We ran r2SCAN on Na2AuP (Cmcm, orthorhombic) and found that its volume is 21.3 Å³/atom.

We ran r2SCAN on CsKHfCl6 (P-43m, cubic) and found that its volume is 30.1 Å³/atom.

When Zr3Ru3SiAs2 (P-62m) is calculated with r2SCAN, the volume is 16.2 Å³/atom.

When CrZrF6 (P-1, triclinic) is calculated with r2SCAN+rVV10, the volume is 14.0 Å³/atom.

We ran r2SCAN+U on K3Mn2Sb3O12 (P1) and found that its volume is 15.3 Å³/atom.

When Rb2SiF6 (rubidium hexafluorosilicate) (Fm-3m, cubic) is calculated with r2SCAN, the volume is 16.5 Å³/atom.

We ran PBEsol on Mg6CdIn (P-6m2, hexagonal) and found that its volume is 21.6 Å³/atom.

We ran HSE06 on LiMg3GaO5 (Cm, monoclinic) and found that its volume is 9.0 Å³/atom.

We ran r2SCAN+rVV10 on CsTlO (F-43m, cubic) and found that its volume is 27.6 Å³/atom.

We ran r2SCAN on CsNaPd4As4 (Amm2) and found that its volume is 23.7 Å³/atom.

We ran PBE on Ba(IO3)2 (barium iodate) (Fdd2, orthorhombic) and found that its volume is 20.2 Å³/atom.

Experiment gives YAlSi (Cmcm) a volume of 19.57 Å³/atom (diffraction). We ran r2SCAN on YAlSi (Cmcm, orthorhombic) and found that its volume is 19.6 Å³/atom.